Computed values

GGA-PBE run on fcc calcium metal (space group Fm-3m), under 2 GPa finished: atomic volume = 37 Å^3/atom [experiment: Ca (Fm-3m) at ambient pressure: volume 43.63 Å³/atom (299 K, diffraction)]
r2SCAN meta-GGA run on BaPt4Ge4 (space group P4_2/nmc), spin-unpolarized finished: atomic volume = 19 Å^3/atom
r2SCAN meta-GGA run on L10 AgAu finished: atomic volume = 17 Å^3/atom
GGA-PBEsol run on TaWMoAl (space group F-43m) finished: atomic volume = 16 Å^3/atom
GFN1-xTB (tight binding) run on Ge2Sn (space group I4_1/amd) finished: atomic volume = 27 Å^3/atom
r²SCAN+rVV10 run on La2GeCl2 (space group C2/m) finished: atomic volume = 29 Å^3/atom
r²SCAN+rVV10 run on Rb2PdH3 (space group Immm) finished: atomic volume = 18 Å^3/atom
r2SCAN meta-GGA run on YIr2P2 (space group C2) finished: atomic volume = 18 Å^3/atom
PET-OMat-S+D3(BJ) (machine-learned potential) run on rock-salt sodium fluoride (space group Fm-3m), uniaxial [110] strain of -2% finished: atomic volume = 12 Å^3/atom [experiment: unstrained NaF (Fm-3m): volume 12.49 Å³/atom (341 K, diffraction)]
HSEsol run on BaMgTeSe (space group P6_3mc) finished: atomic volume = 35 Å^3/atom
Stillinger-Weber (force field) run on wurtzite GaN (space group P63mc), -1% uniaxial strain along [0001] finished: atomic volume = 11 Å^3/atom [experiment: unstrained GaN (P63mc): volume 11.52 Å³/atom (diffraction)]
r²SCAN+rVV10 run on Cd7Te6I2 (space group P-4m2) finished: atomic volume = 36 Å^3/atom
r2SCAN meta-GGA run on NaPtGe (space group P2_13) finished: atomic volume = 23 Å^3/atom
r2SCAN meta-GGA run on gallium antimonate (space group P2_1/c) finished: atomic volume = 11 Å^3/atom
r2SCAN meta-GGA run on Na2MgC4 (space group P42/nmc) finished: atomic volume = 17 Å^3/atom
r2SCAN meta-GGA run on potassium trithioantimonate(III) (space group R3c) finished: atomic volume = 30 Å^3/atom
r2SCAN meta-GGA run on AlTaO4 (space group Cmc21) finished: atomic volume = 12 Å^3/atom [experiment: AlTaO4 (C2/m): volume 11.73 Å³/atom (diffraction)]
r²SCAN+D4 run on trigonal Bi2Ge2Te5 finished: atomic volume = 31 Å^3/atom
r2SCAN meta-GGA run on LiMn2BO4 (space group Pc) finished: atomic volume = 10 Å^3/atom
DFT-LDA run on γ-TiAl (space group P4/mmm) finished: atomic volume = 15 Å^3/atom
HSE06 hybrid DFT run on Tl2Mg(CO3)2 (space group R-3m) finished: atomic volume = 16 Å^3/atom
r2SCAN meta-GGA run on Ba3Er4O9 (space group R32) finished: atomic volume = 17 Å^3/atom [experiment: Ba3Er4O9 (R3): volume 16.76 Å³/atom (diffraction)]
HSE06+D3 run on ZrSnS4 (space group P2/m) finished: atomic volume = 22 Å^3/atom
PET-MAD-S 1.6 (machine-learned potential) run on In2AlAs2Sb (space group P3m1) finished: atomic volume = 29 Å^3/atom